Compound; Symmetry; System; Method; Remark; Result; experiment
Co2RuTa; #123; -; SevenNet-l3i5 (machine-learned potential); -; lowest optical phonon frequency at Γ (imaginary shown as negative) 66.49 cm^-1; -
InAlAg2Te4; #82; -; r²SCAN+rVV10; doubtful: it includes the strain energy of another functional's geometry; mixing energy relative to AgInTe2 and AgAlTe2 in the I-42d structure 0.396 meV/atom; -
NaAlS2; R-3m; -; HSE06; -; "calculated Eg^dir 4.10 eV; ρ_calc 2.65 g/cm^3; decomposition energy ΔEd (compound minus competing phases) -39 meV/atom"; -
NaI; #225; -; PW91; -; mean atomic volume 34.2 Å3/atom; volume 33.90 Å³/atom (diffraction)
NbZrC2; #123; (1+1) SL; r2SCAN; -; mean atomic volume 12.1 Å3/atom; -
ordered InSe0.5S0.5; #156; -; HSE06@PBE; -; calculated bandgap energy 1.08 eV; -
AgNCO; #160; -; PBE; -; calculated bandgap energy 1.91 eV; -
C15 Ni2Hf; -; -; PBEsol; -; bulk elastic modulus 197 GPa; -
KAsS2; #166; -; PET-OMat-S (machine-learned potential); -; lowest optical phonon frequency at Γ (imaginary shown as negative) -48.54 cm^-1; -
Mn2YB2; #139; -; PBEsol; -; "maximum local magnetic moment 1.25 μ_B; net magnetization 0.00 T; spin polarization ratio at the Fermi energy (absolute value) 0.0 %; energy of the lowest non-ferromagnetic order relative to the ferromagnetic state -13 meV per magnetic atom"; -
RuFe3Si4; #146; -; r2SCAN; -; "ρ_calc 6.82 g/cm^3; decomposition energy ΔEd (compound minus competing phases) 21 meV/atom; cohesion energy 5.22 eV/atom; density of states at the Fermi level 0.46 per eV per atom"; -
TlSe-type InTlTe2; -; -; r²SCAN+rVV10; -; "ρ_calc 7.27 g/cm^3; decomposition energy ΔEd (compound minus competing phases) -82 meV/atom; cohesion energy 2.98 eV/atom"; -
Cu3Au-type Cu3Pt; -; -; PBE; -; lowest optical phonon frequency at Γ (imaginary shown as negative) 134.4 cm^-1; -
NbC; #194; -; r2SCAN; -; "ρ_calc 7.77 g/cm^3; cohesion energy 7.65 eV/atom; density of states at the Fermi level 0.241 per eV per atom"; "NbC (NaCl type, Fm-3m): cohesive energy 8.31 eV per atom; NbC (face-centred cubic, Fm-3m): density 7.85 g/cm³"
CoNiTe2; #164; non-spin-polarized; r2SCAN; -; "ρ_calc 8.71 g/cm^3; cohesion energy 3.52 eV/atom; density of states at the Fermi level 0.67 per eV per atom"; -
SrPoO3; #62; -; r2SCAN; -; "hole effective mass in the heaviest direction 0.18 m₀; energy separation between the highest and second-highest valence bands at the VBM k-point 1.25 eV; smallest splitting between the lowest and next conduction bands near the conduction band minimum 0.11 eV; minimum VB1–VB2 splitting over states near the VBM 1.13 eV; energy of the lowest opposite-spin conduction state above the conduction band minimum 0.00 eV; energy separation between the VBM and the opposite-spin valence band edge 0.00 eV"; -
InBN2; #115; (110) biaxial strain, ε = -1%; GW (G0W0@PBE); -; calculated bandgap energy 1.61 eV; -
OsCe2; #139; -; PBE; -; mean atomic volume 21.4 Å3/atom; -
ThSbSe; #129; -; r2SCAN; -; "ρ_calc 8.89 g/cm^3; density of states at the Fermi level 0.43 per eV per atom"; -
ordered Sc0.5Al0.5N; #160; -; PBEsol; -; formation energy -1.50 eV/atom; -
BiLiO3; #161; -; PBEsol; doubtful; static k value 18.1; -
cubic ZnS; -; at a pressure of 7.5 GPa; PBEsol; -; "Hill shear modulus 32.65 GPa; VRH-averaged elastic modulus E 89.17 GPa; elastic stiffness constant C11 135.6 GPa; elastic stiffness constant C12 98.00 GPa; elastic stiffness constant C44 47.28 GPa"; "ZnS (F-43m) at ambient pressure: shear modulus 31.5 GPa (295 K, Voigt-Reuss-Hill average of measured elastic constants); ZnS (cubic, F-43m) at ambient pressure: C11 107.9 GPa (single crystal, 298 K); ZnS (zinc blende, F-43m) at ambient pressure: C12 62.7 GPa; ZnS (zincblende, F-43m) at ambient pressure: Young's modulus 75 GPa, C44 46.1 GPa (300 K)"
AlGa2As3; #119; +1.5% uniaxial deformation along [100]; PBEsol; doubtful; lattice thermal conductivity parallel to c (300 K) 21.23 W m-1 K-1; -
NaKB2O4; #146; -; r2SCAN; -; "electronic part of the relative permittivity (εel) 2.34; lowest optical phonon frequency 68 cm^-1; highest zone-centre vibrational frequency including the LO shift 1560 cm^-1; inverse effective dielectric constant (1/ε∞ − 1/ε_0) 0.281"; -
Rh2Sr (111) surface; #227; -; PBE; -; surface energy per unit area 1.06 J/m^2; -
hexagonal Na3Sb; P63/mmc; -; HSE06; -; calculated bandgap energy 1.00 eV; band gap 1.1 eV (α)
Cs3AsO4; #44; -; r2SCAN; -; "ρ_calc 4.66 g/cm^3; cohesion energy 3.86 eV/atom"; -
AgAl; I41/amd; -; optB88-vdW; -; "density of states within about 0.2 eV of the Fermi energy 0.360 states/eV per atom; mean Fermi velocity ⟨vF⟩ 10.45 10⁵ m/s"; -
brucite MgH2O2; #164; applied [11-20]–[1-100] shear of +3.6%; PBE0@PBE; -; calculated bandgap energy 7.21 eV; -
Pd2FeTe2; #11; -; r2SCAN; -; "maximum local magnetic moment 3.06 μ_B; net magnetization 0.35 T; spin polarization ratio at the Fermi energy (absolute value) 0.0 %; energy of the lowest non-ferromagnetic order relative to the ferromagnetic state 7 meV per magnetic atom"; -
Al4P2Se3; #9; -; HSE06; -; net spin moment 0.00 μB per atom; -
ordered AlP0.875Sb0.125; #8; -; WC; -; hole conductivity effective mass (directional harmonic mean) 0.321 m₀; -